Computed values

r2SCAN predicts that L21 Co₂ZrAl has a dω_max/dP of 3.3 cm-1/GPa, a Grueneisen coefficient of the highest-lying vibrational mode of 1.66, a min. Grüneisen γ (modes ≥ 50 cm-1) of 1.46 and a K0 of 150 GPa. r2SCAN predicts that cubic InAl₃P₄ in P4̄3m has a dω_max/dP of 7.0 cm-1/GPa, a Grueneisen coefficient of the highest-lying vibrational mode of 1.39, a min. Grüneisen γ (modes ≥ 50 cm-1) of -1.2 and a K0 of 85 GPa. r2SCAN predicts that MnCN2 in R-3m has a dω_max/dP of 6.6 cm-1/GPa, a Grueneisen coefficient of the highest-lying vibrational mode of 0.30, a min. Grüneisen γ (modes ≥ 50 cm-1) of -0.38 and a K0 of 93 GPa. r2SCAN gives monoclinic Sc₃S₄ in C2/m a dω_max/dP of 5.8 cm-1/GPa, a Grueneisen coefficient of the highest-lying vibrational mode of 1.16, a min. Grüneisen γ (modes ≥ 50 cm-1) of 0.54 and a K0 of 69 GPa. r2SCAN+U gives TiBO3 in C2/c a dω_max/dP of 4.1 cm-1/GPa, a Grueneisen coefficient of the highest-lying vibrational mode of 0.61, a min. Grüneisen γ (modes ≥ 50 cm-1) of -0.92 and a K0 of 183 GPa. r2SCAN gives hexagonal Sr₆GaN₅ in P6₃/mcm a dω_max/dP of 9.0 cm-1/GPa, a Grueneisen coefficient of the highest-lying vibrational mode of 0.93, a min. Grüneisen γ (modes ≥ 50 cm-1) of 0.1 and a K0 of 67 GPa. r2SCAN predicts that hexagonal zirconium(II) oxide in P6̄2m has a dω_max/dP of 4.8 cm-1/GPa, a Grueneisen coefficient of the highest-lying vibrational mode of 1.92, a min. Grüneisen γ (modes ≥ 50 cm-1) of 1.0 and a K0 of 210 GPa. r2SCAN gives two-layer pseudowollastonite (CaSiO3) in C2/c a dω_max/dP of 6.9 cm-1/GPa, a Grueneisen coefficient of the highest-lying vibrational mode of 0.52, a min. Grüneisen γ (modes ≥ 50 cm-1) of -0.09 and a K0 of 87 GPa. Experimentally, CaSiO3 (C2/c) has a bulk modulus of 81 GPa (single crystal, single-crystal XRD in diamond anvil cell to 10 GPa). r2SCAN predicts that TiAl3-type VPt₃ has a dω_max/dP of 2.2 cm-1/GPa, a Grueneisen coefficient of the highest-lying vibrational mode of 3.01, a min. Grüneisen γ (modes ≥ 50 cm-1) of 2.36 and a K0 of 254 GPa. r2SCAN predicts that orthorhombic barium indium oxide (Ba₂In₂O₅) in Ima2 has a dω_max/dP of 10.5 cm-1/GPa, a Grueneisen coefficient of the highest-lying vibrational mode of 1.68, a min. Grüneisen γ (modes ≥ 50 cm-1) of 0.53 and a K0 of 103 GPa. r2SCAN+U gives monoclinic cobaltic fluoride (CoF₃) in C2/c a dω_max/dP of -0.8 cm-1/GPa, a Grueneisen coefficient of the highest-lying vibrational mode of -0.03 and a K0 of 26 GPa. r2SCAN predicts that tetragonal K₂HgO₂ in I4/mmm has a dω_max/dP of 6.3 cm-1/GPa, a Grueneisen coefficient of the highest-lying vibrational mode of 0.32, a min. Grüneisen γ (modes ≥ 50 cm-1) of -0.8 and a K0 of 32 GPa. r2SCAN predicts that orthorhombic Dy₃Ag₄Sn₄ in Immm has a dω_max/dP of 4.4 cm-1/GPa, a Grueneisen coefficient of the highest-lying vibrational mode of 1.98, a min. Grüneisen γ (modes ≥ 50 cm-1) of 1.66 and a K0 of 83 GPa. r2SCAN gives cubic Y₃ScO₆ in Ia3̄ a dω_max/dP of 5.3 cm-1/GPa, a Grueneisen coefficient of the highest-lying vibrational mode of 1.36, a min. Grüneisen γ (modes ≥ 50 cm-1) of -0.1 and a K0 of 154 GPa. r2SCAN+rVV10 gives tetragonal Ag₂MgSiTe₄ in I4̄2m a dω_max/dP of 6.8 cm-1/GPa, a Grueneisen coefficient of the highest-lying vibrational mode of 0.89, a min. Grüneisen γ (modes ≥ 50 cm-1) of -0.7 and a K0 of 46 GPa. r2SCAN+rVV10 predicts that yttrium hypocarbide electride has a dω_max/dP of 6.3 cm-1/GPa, a Grueneisen coefficient of the highest-lying vibrational mode of 1.07, a min. Grüneisen γ (modes ≥ 50 cm-1) of 0.7 and a K0 of 65 GPa. r2SCAN+rVV10 gives Hg2SnSe4 in I-4 a dω_max/dP of 4.8 cm-1/GPa, a Grueneisen coefficient of the highest-lying vibrational mode of 0.71, a min. Grüneisen γ (modes ≥ 50 cm-1) of 0.3 and a K0 of 35 GPa. r2SCAN predicts that monoclinic Sc₂O₂(SeO₃) in P2₁/c has a dω_max/dP of 5.5 cm-1/GPa, a Grueneisen coefficient of the highest-lying vibrational mode of 0.57, a min. Grüneisen γ (modes ≥ 50 cm-1) of -1.5 and a K0 of 91 GPa. r2SCAN+rVV10 gives tetragonal Ag₂ZnSiTe₄ in I4̄ a dω_max/dP of 6.9 cm-1/GPa, a Grueneisen coefficient of the highest-lying vibrational mode of 1.03, a min. Grüneisen γ (modes ≥ 50 cm-1) of -0.2 and a K0 of 50 GPa. r2SCAN gives thortveitite-type dicalcium diarsenate in C2/m a dω_max/dP of 6.7 cm-1/GPa, a Grueneisen coefficient of the highest-lying vibrational mode of 0.62, a min. Grüneisen γ (modes ≥ 50 cm-1) of -1.4 and a K0 of 87 GPa. r2SCAN+rVV10 predicts that tetragonal Sr₆Bi₃O₂ in I4/mmm has a dω_max/dP of 3.2 cm-1/GPa, a Grueneisen coefficient of the highest-lying vibrational mode of 0.40, a min. Grüneisen γ (modes ≥ 50 cm-1) of 0.4 and a K0 of 42 GPa. r2SCAN gives monoclinic NiPtSi₂ in P2₁/m a dω_max/dP of 3.1 cm-1/GPa, a Grueneisen coefficient of the highest-lying vibrational mode of 1.40, a min. Grüneisen γ (modes ≥ 50 cm-1) of 1.4 and a K0 of 187 GPa. r2SCAN predicts that tetragonal Ni₂MnGa in I4/mmm has a dω_max/dP of 3.3 cm-1/GPa, a Grueneisen coefficient of the highest-lying vibrational mode of 2.01, a min. Grüneisen γ (modes ≥ 50 cm-1) of 1.75 and a K0 of 165 GPa. Experiment gives Ni2MnGa (Fm-3m) a bulk modulus of 133 GPa. r2SCAN gives monoclinic Cu₂ZnSiTeS₃ in Cm a dω_max/dP of 7.8 cm-1/GPa, a Grueneisen coefficient of the highest-lying vibrational mode of 1.24, a min. Grüneisen γ (modes ≥ 50 cm-1) of -0.5 and a K0 of 76 GPa.